We ran rev-vdW-DF2 on magnesium oxide and found that its volume per atom is 9.4 Å³ per atom. When it is measured, the volume is 9.34 Å³/atom (diffraction).

When MgCd2Zn2O5 (I-4m2, tetragonal) (-0.8% equibiaxial strain in (001)) is calculated with PBEsol, the volume per atom is 13.4 Å³ per atom.

When CaZrSe3 (C2/m) is calculated with r2SCAN, the volume per atom is 28.2 Å³ per atom.

When SrPbBr4 (C2/m) is calculated with r2SCAN+rVV10+SOC, the volume per atom is 35.8 Å³ per atom.

When VW2C2 (Immm) is calculated with PBEsol, the volume per atom is 11.0 Å³ per atom.

We ran HSE06 on pyrite-type ruthenium diselenide and found that its volume per atom is 17.4 Å³ per atom. Experimentally, it has a volume of 17.41 Å³/atom (diffraction).

When Nb4W2RhCu (R-3m, rhombohedral) is calculated with HISS, the volume per atom is 16.1 Å³ per atom.

We ran PET-OMat-S (machine-learned potential) on PbHg4Se2Te3 (I-4m2) and found that its volume per atom is 36.5 Å³ per atom.

We ran HSE06 on AuRhS2 (P2/c, monoclinic) and found that its volume per atom is 18.4 Å³ per atom.

When TaWRu4Pt2 (C2/m, monoclinic) is calculated with PBEsol, the volume per atom is 14.4 Å³ per atom.

When BaTiNiAs2 (I-4m2, tetragonal) is calculated with PET-OMat-S (machine-learned potential), the volume per atom is 22.1 Å³ per atom.

When HoAgPb (P63mc, hexagonal) is calculated with r2SCAN, the volume per atom is 24.4 Å³ per atom.

When SnHfMoS6 (P3m1) (at 6 GPa) is calculated with r2SCAN+rVV10, the volume per atom is 18.8 Å³ per atom.

When La4IrSe2S (P2/m, monoclinic) is calculated with r2SCAN+rVV10, the volume per atom is 27.5 Å³ per atom.

When La2Pd6AsP (Pmmn, orthorhombic) is calculated with r2SCAN, the volume per atom is 19.7 Å³ per atom.

When Mg31Ru32PbP32 (Cm) is calculated with r2SCAN, the volume per atom is 14.7 Å³ per atom.

We ran r2SCAN on Cu2RhSn (P4/mmm, tetragonal) and found that its volume per atom is 14.2 Å³ per atom.

When ScMgIrSn (F-43m, cubic) is calculated with r2SCAN, the volume per atom is 17.7 Å³ per atom.

We ran r2SCAN on IrPt2Ni (Pmmm) (remark: doubtful) and found that its volume per atom is 14.1 Å³ per atom.

When Gd4Si3 (I-43d, cubic) is calculated with r2SCAN, the volume per atom is 25.0 Å³ per atom.

We ran r2SCAN on Pd7Se2 (P21/c, monoclinic) and found that its volume per atom is 15.8 Å³ per atom. As measured, Pd7Se2 (P21/c) has a volume of 15.45 Å³/atom (diffraction).

We ran r2SCAN+SOC on Ga7PSb6 (I-4m2, tetragonal) and found that its volume per atom is 27.5 Å³ per atom.

When In2SnTeO8 (Cmmm, orthorhombic) is calculated with r2SCAN+D3(BJ)-ATM, the volume per atom is 12.3 Å³ per atom.

We ran r2SCAN on Tb2MnVO8 (I-4m2) and found that its volume per atom is 13.3 Å³ per atom.